Computed values

Si$_{6}$C in R3m, rhombohedral
functional: PBEsol
DOS within ~0.4 eV of E$_{F}$: 0.117 states/eV per atom

Ti4PtNiAl6 in Imm2
functional: vdW-DF-cx
DOS within ~0.4 eV of E$_{F}$: 0.707 states/eV per atom

TiNbZnSn in Pmmm
functional: HSE06
DOS within ~0.4 eV of E$_{F}$: 0.375 states/eV per atom

Nb2Co4AlGa in P4/mmm, P4/mmm order with 33% unlike pairs
functional: r2SCAN
DOS within ~0.4 eV of E$_{F}$: 0.710 states/eV per atom

Sr$_{2}$Ag$_{8}$ZnHg in P-6m2, hexagonal
functional: PBEsol
DOS within ~0.4 eV of E$_{F}$: 0.377 states/eV per atom
Hill shear modulus: 28.30 GPa
VRH Young's modulus: 75.40 GPa
elastic stiffness coefficient c$_{11}$: 106.9 GPa
elastic stiffness coefficient c$_{12}$: 48.54 GPa
elastic stiffness coefficient c$_{13}$: 59.72 GPa

Ti2Ta4Nb in P-1, neutral Ta-on-Nb antisite, 35-atom cell
functional: HSE06
DOS within ~0.4 eV of E$_{F}$: 1.026 states/eV per atom

B19 TiAu in Pmma, orthorhombic
functional: PBEsol
DOS within ~0.4 eV of E$_{F}$: 1.079 states/eV per atom
degree of spin polarisation around E$_{F}$: 7.27 %
Hill shear modulus: 56.87 GPa
VRH Young's modulus: 152.0 GPa
largest on-site spin moment: 0.431 μ_B
Hill-averaged Poisson ratio: 0.337
experimental value: ordered moment = 0.15 μB (orthorhombic Pmma, for Ti, neutron diffraction)

FeB4 in Pnnm, P substituting for B (6-fold site), 6.25% P
functional: LDA
DOS within ~0.4 eV of E$_{F}$: 0.436 states/eV per atom

Co$_{3}$Zn$_{2}$B$_{2}$ in Cmmm, orthorhombic, spins ferromagnetic
functional: HISS
remark: doubtful: the cell isn't fully relaxed
DOS within ~0.4 eV of E$_{F}$: 0.152 states/eV per atom
degree of spin polarisation around E$_{F}$: 23.55 %
largest on-site spin moment: 1.877 μ_B

VTa$_{4}$NbC$_{6}$ in P-3m1, trigonal
functional: r²SCAN-L
DOS within ~0.4 eV of E$_{F}$: 0.376 states/eV per atom

Ti$_{2}$NbAlC$_{2}$ in P6$_{3}$mc, hexagonal
functional: r2SCAN
DOS within ~0.4 eV of E$_{F}$: 0.326 states/eV per atom

nickel lead platinum oxide (Ni2PbPtO6) in R3, rhombohedral, neutral Li in an interstitial position, supercell of 40 atoms
functional: LDA
DOS within ~0.4 eV of E$_{F}$: 0.475 states/eV per atom
degree of spin polarisation around E$_{F}$: -16.82 %
M$_{tot}$ per cell: 0.293 μ_B
largest on-site spin moment: 1.102 μ_B

Au$_{3}$Ag$_{9}$Sn$_{4}$ in P3m1, trigonal, Pd$_{Ag}$ (site 4 of 9), 11.1% Pd
functional: BLYP
DOS within ~0.4 eV of E$_{F}$: 0.357 states/eV per atom

Au$_{2}$InSn in P-6m2, hexagonal, 1 + 1 superlattice
functional: WC
DOS within ~0.4 eV of E$_{F}$: 0.332 states/eV per atom
maximum zone-centre phonon frequency ω$_{max}$ of the modelled cell: 158.8 cm^-1

La2YMn4Sn4 intermetallic in Immm, orthorhombic, P = 6 GPa
functional: r2SCAN
remark: not the ground state
DOS within ~0.4 eV of E$_{F}$: 0.696 states/eV per atom
degree of spin polarisation around E$_{F}$: -62.58 %
largest on-site spin moment: 3.962 μ_B

TaMo$_{3}$ in P4/mmm, tetragonal, V$_{Mo}^{×}$ (next to 4 Mo and 4 Ta), 32-atom cell
functional: r2SCAN
DOS within ~0.4 eV of E$_{F}$: 0.602 states/eV per atom

Mg$_{3}$ZnAl$_{3}$ in P6$_{3}$/m, hexagonal, Ga$_{Al}$, 1 in 12
functional: HSE06
remark: doubtful
DOS within ~0.4 eV of E$_{F}$: 0.327 states/eV per atom

1T-titanium disulfide in P-3m1, trigonal, Sn$_{S}$, 1 in 18
functional: rVV10
DOS within ~0.4 eV of E$_{F}$: 0.557 states/eV per atom

Pd$_{2}$Te$_{2}$SeS in P2$_{1}$, monoclinic, S$_{Te}^{×}$ (site 1 of 2), 24-atom cell
functional: rVV10
remark: doubtful: it relaxed to a cell whose proportions differ from the given one's by over 8%
DOS within ~0.4 eV of E$_{F}$: 0.315 states/eV per atom

MoWIrPt$_{5}$ in Cm, monoclinic, 2 + 2 superlattice
functional: LDA
DOS within ~0.4 eV of E$_{F}$: 0.815 states/eV per atom

Zr$_{4}$Nb$_{4}$Ni in I4/mmm, tetragonal
functional: PBEsol
DOS within ~0.4 eV of E$_{F}$: 1.250 states/eV per atom

tin sesquiselenide (Sn$_{2}$Se$_{3}$) in C2/m, monoclinic
functional: LDA
DOS within ~0.4 eV of E$_{F}$: 0.406 states/eV per atom

ZrVN$_{2}$ in I4$_{1}$/amd, tetragonal
functional: r2SCAN
remark: not the ground state
DOS within ~0.4 eV of E$_{F}$: 0.531 states/eV per atom
degree of spin polarisation around E$_{F}$: 58.31 %
largest on-site spin moment: 1.790 μ_B

Ca$_{2}$Cu$_{4}$ZnGe$_{3}$ in P-4m2, tetragonal, Zn$_{Cu}^{×}$ (site 2 of 3), 30-atom cell
functional: vdW-DF-cx
DOS within ~0.4 eV of E$_{F}$: 0.390 states/eV per atom

SrPtGa$_{6}$ in P4/mmm, tetragonal, H$_{i}^{×}$, 32-atom cell
functional: vdW-DF3-opt2
DOS within ~0.4 eV of E$_{F}$: 0.296 states/eV per atom

Y$_{2}$IrAl$_{3}$ in P6$_{3}$/mmc, hexagonal, Ca$_{Y}$, 1 in 12
functional: MS-B86bl
DOS within ~0.4 eV of E$_{F}$: 0.467 states/eV per atom

Y$_{6}$AuSe$_{5}$ in C2/m, monoclinic
functional: HSE06
DOS within ~0.4 eV of E$_{F}$: 0.305 states/eV per atom

Cu$_{4}$ZnCdAl$_{2}$Te$_{8}$ in Amm2, orthorhombic, +1% biaxial strain in the (001) plane
functional: r2SCAN
DOS within ~0.4 eV of E$_{F}$: 0.493 states/eV per atom
total energy per atom referenced to zero strain: 0.960 meV per atom
mean biaxial stress (tension positive): 0.429 GPa

Zr$_{2}$Nb$_{2}$CN in P4mm, tetragonal, Hf$_{Zr}$ (next to 1 N), 25% Hf
functional: PBEsol
DOS within ~0.4 eV of E$_{F}$: 0.687 states/eV per atom

SrLaSi$_{4}$ in I-4m2, tetragonal
functional: PBEsol
DOS within ~0.4 eV of E$_{F}$: 0.364 states/eV per atom

L12 Fe3Pt in Pm-3m, Sb substituting for Fe, 1 in 24
functional: HSE06
remark: doubtful: the cells may differ in a second way, such as a distortion that only some of them made, so their differences needn't come from the stated change
DOS within ~0.4 eV of E$_{F}$: 0.381 states/eV per atom
degree of spin polarisation around E$_{F}$: -43.12 %
M$_{tot}$ per cell: 74.7 μ_B
largest on-site spin moment: 3.466 μ_B

YZrTiNi$_{9}$ in R3m, rhombohedral
functional: N12
DOS within ~0.4 eV of E$_{F}$: 1.065 states/eV per atom
enthalpy of mixing ΔH$_{mix}$ from the R-3m end members YZr$_{2}$Ni$_{9}$ and YTi$_{2}$Ni$_{9}$: -2.451 meV per atom